Au4Si (I-42m, no. 121), -3% [110] uniaxial strain by DFT-PBEsol → density of states within about 0.2 eV of the Fermi level 0.125 states/eV per atom, energy relative to the unstrained cell 2.226 meV/atom, uniaxial stress, positive in tension -1.684 GPa
TaV2 (I4/mmm), on the lattice of ZrV2 by r²SCAN+SOC → density of states within about 0.2 eV of the Fermi level 1.628 states/eV per atom, mean Fermi velocity 3.085 10⁵ m/s
CsPrS2 (P63/mmc, no. 194) by BSE on r²SCAN → linear dichroism of the S K edge 0.06 Mb, depth of the S K edge's first peak under the conduction band by the Bethe-Salpeter equation -0.8 eV
Cs2Hg2GeBr4 (I4/mmm) by r²SCAN+rVV10 → mean Bader charge (Cs) 0.83 e, mean Bader charge (Hg) 0.10 e, mean Bader charge (Ge) 0.82 e, mean Bader charge (Br) -0.67 e
RbVCl6 (F-43m) by DFT-PBEsol → Poisson's ratio (Hill average) 0.350, longitudinal speed of sound in a polycrystal 2.167 km/s, transverse speed of sound in a polycrystal 1.040 km/s, elastic Debye temperature 113.5 K
ErHPo (P-6m2) by DFT (r2SCAN) (remark: 4f levels left out) → computed band gap 1.83 eV
BaPt2S3 (P41212, no. 92) by DFT (r2SCAN) → volume 24.0 Å³ per atom [experiment: volume 23.55 Å³/atom (diffraction)]
Al7P6As (Imm2, no. 44), Si at the Al position (site 1 of 4), substituted fraction x = 1/14 by hybrid DFT (HSE06) (remark: doubtful) → net spin moment of the cell 0.000 μB, largest spin moment on one atom 0.000 μB